DFT results

Within r2SCAN, cubic Na6MgCH4I8 in F-43m is found to have a pressure coefficient of the mean refractive index of 29.96 10⁻³ per GPa, a max. stress optical coefficient (SOC) of 0.86 per TPa, a max. AOFM for longitudinal acoustic waves of 15.46 10⁻¹⁵ s³/kg and a maximum n⁷p²/(ρv) for Brillouin scattering of 181.3 10⁻⁹ m² s/kg.
InI in Cmcm (at 4 GPa) was studied in GLLB-SC, where its calculated E_g equals 0.76 eV.
wurtzite gallium nitride in P63mc (under biaxial strain of -0.8% in the (11-20) plane) was studied in GFN1-xTB (tight binding), where its strain energy per atom equals 1.053 meV atom⁻¹ and its direction-averaged in-plane stress σ_ip (positive for tension) equals -1.640 GPa.
orthorhombic SrHfO3 (strontium hafnate) in Imma was studied in r2SCAN, where its density equals 7.62 g/cm3, its ΔE vs. competing phases equals -46 meV atom⁻¹ and its cohesive energy of the solid equals 6.98 eV per atom. In experiments on SrHfO3 (perovskite), the density is 7.74 g/cm³ (from unit-cell volume).
Within at 0 K, r2SCAN, Ca3La3(BO3)5 in P63mc is found to have a maximum r_ij^S of 0.35 pm/V, a constant-strain EO figure of merit n³r in the most favorable direction of 2.3 pm/V and a highest ratio of constant-strain n³r to relative permittivity along the field of 0.17 pm/V.
rock-salt NaF in Fm-3m was studied in PET-OMAD-S (machine-learned potential), where its mean atomic volume equals 12.6 Å³ per atom. In experiments on it, the volume is 12.49 Å³/atom (341 K, diffraction).
Tb2Rh3Ge5 in Ibam was studied in r2SCAN, where its mean atomic volume equals 17.7 Å³ per atom.
AlTi2C MAX phase in P63/mmc (under 15 GPa) was studied in SevenNet-0 (machine-learned potential), where its mean atomic volume equals 12.7 Å³ per atom.
tetragonal RuFeO4 in I41md (double counting: fixed, kelvin: 600) was studied in PBEsol+DMFT at 600 K with a fixed double counting, where its proportion of states on the magnetic ions at the poorer edge of the DMFT band gap, defined as 0 if the gap is absent or set by a broad band equals 0.0 %.
V2OsSi2 in P4/mbm was studied in r2SCAN, where its density equals 8.98 g/cm3, its ΔE vs. competing phases equals 138 meV atom⁻¹, its cohesive energy of the solid equals 5.79 eV per atom and its electronic DOS g(E_F) equals 0.68 per eV per atom.
The (0001) surface of LaThRu4 in P-3m1 was studied in PBE, where its E_vac − E_F equals 2.40 eV.
Within a calculation of effective masses (r2SCAN on HSE06's structure, without spin-orbit coupling), inverse spinel magnesium indium sulfide in Imma is found to have a mean hole effective mass m_h* of 1.38 m₀, an electron density-of-states effective mass of 0.17 m₀, an electron effective mass in the lightest direction of 0.15 m₀, a heaviest principal electron mass of 0.20 m₀, an energy separation to the next conduction band at the CBM of 0.48 eV and a valence-band DOS effective mass of 8.47 m₀.
tetragonal FeCsTe2 in I-4m2 was studied in r2SCAN+rVV10, where its total magnetic moment per atom equals 0.00 μB per atom.
Within MACE-MPA-0 (machine-learned potential), trigonal B2AlP2As in P3m1 (remark: doubtful: it relaxed to a cell whose proportions differ from the given one's by over 8%) is found to have a lowest ω_opt(Γ) (< 0 if imaginary) of 73.11 cm^-1.
Ca2LuF7 in P-1 was studied in r2SCAN, where its density equals 5.22 g/cm3, its ΔE vs. competing phases equals 40 meV atom⁻¹ and its cohesive energy of the solid equals 5.73 eV per atom.
Within HSE06, trigonal Sc2CaSi2O8 in P-3c1 (under biaxial strain of -1.6% in the (0001) plane) is found to have a calculated direct band gap of 6.371 eV.
Within PBEsol, cubic Pd3Lu in Pm-3m (remark: doubtful) is found to have a mean density of states in a window of roughly ±0.2 eV centred on E_F of 0.599 states/eV per atom.
Within r2SCAN, ZrCuSi2 in P4/nmm is found to have a shear modulus of 93 GPa and a modulus of elasticity of 227 GPa.
stannite CdAg2GeSe4 was studied in G0W0@r2SCAN, where its lowest direct QP gap from one-shot GW starting from r2SCAN equals 0.74 eV and its energy of the minimum direct gap above E_g in r²SCAN-based G₀W₀ equals 0.00 eV.
tetragonal VZrSe in I4/mmm was studied in r2SCAN+rVV10, where its enthalpy of formation equals -0.80 eV per atom.
L12 YPt3 in Pm-3m was studied in PBEsol, where its enthalpy of formation equals -1.00 eV per atom. When YPt3 (Pm-3m) is measured, the formation enthalpy is -347.6 kJ/mol (direct synthesis calorimetry).
orthorhombic SrKSb in Pnma was studied in r2SCAN, where its enthalpy of formation equals -0.99 eV per atom.
zinc-blende aluminum phosphide (under 6 GPa) was studied in HSE06, where its calculated E_g equals 2.19 eV. In experiments on AlP (sphalerite, F-43m) at ambient pressure, the band gap is 2.5 eV (298 K).
rhombohedral In3SbS3 in R3c was studied in PBEsol, where its electron effective mass equals 0.27 m₀.
tetragonal CuMgGe in P4/nmm was studied in PBE, where its shear modulus equals 33 GPa and its modulus of elasticity equals 87 GPa.
Within rev-vdW-DF2, trigonal SnNbS2Se2 in P3m1 is found to have a lattice constant a of 3.597 Å and a length of lattice vector c of 12.18 Å.
orthorhombic AlReSi in Ibam was studied in r2SCAN+rVV10, where its mean atomic volume equals 13.4 Å³ per atom.
triclinic Li8Sb2O9 in P-1 was studied in r2SCAN, where its density equals 3.89 g/cm3, its ΔE vs. competing phases equals 20 meV atom⁻¹ and its cohesive energy of the solid equals 4.29 eV per atom.
Within LDA, tetragonal Al2NiRu in P4/mmm (remark: doubtful: it includes the strain energy of another functional's geometry) is found to have an enthalpy of formation of -0.69 eV per atom.
Within r2SCAN+rVV10, a sheet of Ge2Sb2S5 (two layers, parallel, S over Sb) is found to have a binding energy per unit area between the two layers of 0.285 J/m2.
orthorhombic BiAcO2Se in Amm2 was studied in HSE06, where its calculated E_g equals 2.10 eV.
orthorhombic IrLuSi in Pnma was studied in PBE, where its total magnetic moment per atom equals 0.00 μB per atom.